{"formula": "Co2 Ga9 Sc3", "sg": "Immm", "xc": "r²SCAN+DMFT at 600 K with a fixed double counting, paramagnetic", "paramagnet's gap by DMFT [eV]": 0.0, "mass enhancement by DMFT": 1.27, "electronic heat capacity coefficient γ by DMFT, per formula unit [mJ/(mol K²)]": 17.0, "instantaneous local moment by DMFT [μB]": 1.397, "lasting local moment by DMFT [μB]": 0.21}
{"formula": "Co1 Ga1 Ta1", "sg": "P-62m", "xc": "r²SCAN", "quadrupole coupling size (Ga) [MHz]": 24.0, "highest NQR line (Ga) [MHz]": 12.2}
{"formula": "NiAs-type MgTe", "measured": "MgTe (wurtzite, P63mc): density 3.85 g/cm³", "xc": "r²SCAN", "lattice constant a [Å]": 4.208, "lattice constant c [Å]": 6.865, "density [g/cm³]": 4.792, "mean distance to the nearest neighbour [Å]": 2.975, "mean distance from Mg to its 6 nearest neighbours [Å]": 2.975}
{"formula": "α-SeO2", "case": "uniaxially strained by -1.2% along [100]", "measured": "unstrained SeO2 (P42/mbc): refractive index 1.76 (at 589 nm)", "xc": "PBE0", "onset of strong absorption (10 per μm) [eV]": 6.165, "reflectance at 589 nm [%]": 10.36, "refractive index at 589 nm": 1.950, "extinction coefficient at 589 nm": 0.000, "refractive index at 193 nm": 2.907, "extinction coefficient at 193 nm": 0.427}
{"formula": "As1 Sb1 Sc2", "sg": "Imma", "xc": "r²SCAN", "energy of formation [eV/atom]": -1.3}
{"formula": "Cu1 Li1 S2 Se1 Zr1", "sg": "Cmcm", "xc": "r²SCAN shifted to the HSE06 gap", "refractive index at 589 nm (along a)": 3.45, "refractive index at 589 nm (along b)": 2.88, "refractive index at 589 nm (along c)": 4.17}
{"formula": "rock-salt VN", "sg": "Fm-3m", "measured": "volume 8.79 Å³/atom (diffraction)", "xc": "GGA-PBEsol", "volume [Å³/atom]": 8}
{"formula": "C14H9CuNO5", "sg": "P2_1", "xc": "HSE", "sizes of the largest moments within atomic spheres (Cu) [μB]": 0.76}
{"formula": "NaGaHfTe4", "sg": "Cm", "xc": "SevenNet-0 (machine-learned potential)", "remark": "without LO-TO splitting", "top optical phonon [cm-1]": 165}
{"formula": "Cl6 Y1 Yb1", "sg": "C2", "xc": "r²SCAN+rVV10", "energy above hull [meV/atom]": 15, "cohesive energy [eV/atom]": 4.35, "density [g/cm³]": 3.38, "formation energy with spin-orbit coupling [eV/atom]": -2.551}
{"formula": "Hf1 Rh5 Y4", "sg": "P4/mmm", "xc": "MACE-MPA-0 (machine-learned potential)", "elastic constant C44 [GPa]": 37.42, "Poisson's ratio (Hill average)": 0.347, "longitudinal speed of sound in a polycrystal [km/s]": 4.345, "transverse speed of sound in a polycrystal [km/s]": 2.101, "elastic Debye temperature [K]": 259.9}
{"formula": "Co13 La6 Sb1", "sg": "I4/mcm", "xc": "r²SCAN", "electrons per atom (filled shells, La 5d)": 2.4, "band centre from the Fermi level (filled shells, La 5d) [eV]": -1.81, "electrons per atom (filled shells, La 4f)": 0.2, "band centre from the Fermi level (filled shells, La 4f) [eV]": -1.40, "electrons per atom (filled shells, Co 3d)": 7.7, "band centre from the Fermi level (filled shells, Co 3d) [eV]": -2.63}
{"formula": "zinc-blende ZnSe", "case": "Al–vacancy defect pair (AlZn–VSe)", "xc": "HSE", "remark": "the host may rearrange around Al_Zn–v_Se(0)", "metastable transition level above valence band (+1/0) [eV]": 2.22, "metastable transition level below conduction band (+1/0) [eV]": 0.20}
{"formula": "Au4 Bi5 Ge1", "sg": "C2/m", "xc": "r²SCAN+rVV10", "energy of formation [eV/atom]": 0.1}
{"formula": "Ag4 Ge2 Te5", "sg": "R-3m", "xc": "r²SCAN+rVV10", "reflectance (450 nm) [%]": 61, "reflectance (550 nm) [%]": 58, "reflectance (633 nm) [%]": 52, "reflectance (650 nm) [%]": 51}
{"formula": "Mo1 S8 W3", "sg": "P-6m2", "case": "T/K = 300", "xc": "r²SCAN+rVV10", "median free path (heat carriers) [nm]": 370, "median speed (heat carriers) [km/s]": 3.1, "median lifetime (heat carriers) [ps]": 73}